Calculated properties

r2SCAN+U predicts that Ca2NaO6Pu in No. 14 has a V/N of 13.6 Å³ per atom.
r2SCAN shifted to the HSE06 gap predicts that N2OZr2 in No. 62 has a theoretical absorption onset relative to the band gap of 0.55 eV, a direct absorption onset at α = 10 μm⁻¹ of 2.03 eV, a direct absorption coefficient at 589 nm of 19 per μm and an ideal solar cell efficiency for a 0.5 μm thick absorber with direct absorption only of 16.1 %.
r2SCAN+rVV10 predicts that a randomly mixed alloy of CdSn0.5Si0.5P2 in No. 122 has a V/N of 23.1 Å³ per atom.
MEAM (force field) predicts that L12 TiAl3 in Pm-3m (+1% uniaxial strain along [110]) (remark: without LO-TO splitting) has a highest optical phonon frequency at Γ of 374 1/cm.
r2SCAN meta-GGA gives AuCuInMg in No. 216 a Re εr at 633 nm wavelength of -13 and an optical dielectric constant (imaginary part, 633 nm) of 32.
r2SCAN meta-GGA predicts that GdNi12B6 in Cmc21 has a mean Bader charge on gadolinium atoms of 1.75 e, a mean Bader charge on nickel atoms of -0.01 e and a mean Bader charge on boron atoms of -0.28 e.
HSE06 hybrid DFT predicts that In substituting for Pd in FeNi7Pd2 in No. 10 (substitution level 1/6) (remark: doubtful: it includes the strain energy of another functional's geometry) has a substitutional energy of -0.21 eV.
r2SCAN meta-GGA predicts that ZnP2 in Pna21 (at 300 K) has a median MFP of heat-carrying phonons of 440 nm, a median vg (heat carriers) of 3.2 km/s and a median lifetime of heat-carrying phonons of 100 ps.
r2SCAN+rVV10 gives Rb2SSe2V in No. 12 an E(VB) − E(VB−1) of 0.94 eV.
r2SCAN meta-GGA gives Bi3Br2O4Tl in No. 38 a mean Bader charge on thallium atoms of 0.72 e, a mean Bader charge on bismuth atoms of 1.87 e, a mean Bader charge on oxygen atoms of -1.23 e and a mean Bader charge on bromine atoms of -0.71 e.
GGA-PBEsol gives Er substituting for La in hexagonal La2O3 in P-3m1 (1 in 18) a substitutional energy of 0.52 eV.
r2SCAN + SOC gives electrons in Na5CuO2S in P4/mmm a largest ratio of power factor to scattering time at 300 K with a thermopower of at least 100 μV/K in magnitude of 3.2 ×10¹⁰ W/(m K² s) and a largest ratio of power factor to scattering time at 600 K with a thermopower of at least 100 μV/K in magnitude of 16 ×10¹⁰ W/(m K² s).
full matrix elements in PBEsol, on HSE06's bands predicts that N3VZn2 in No. 36 has a mobility of electrons from a full-matrix-element calculation of 120 cm² V⁻¹ s⁻¹.
SCAN+rVV10 gives a (100)-oriented AsAuTe surface in No. 12 (11.5 Å thick) (remark: doubtful: it includes the strain energy of another functional's geometry) a surface energy σ of 0.57 J/m2.
r2SCAN meta-GGA gives Ag5Au4Ca2 in No. 69 a Vzz at the Ca nucleus of 3.40 ×10²¹ V/m², an EFG asymmetry (Ca) of 0.17, an absolute value of the nuclear quadrupole coupling constant of calcium of 3.35 MHz and a frequency of the uppermost Ca NQR line of 0.716 MHz.
r2SCAN meta-GGA predicts that B2Li2S5 in No. 63 has a V/N of 19.8 Å³ per atom. As measured, it has a volume of 19.45 Å³/atom (diffraction).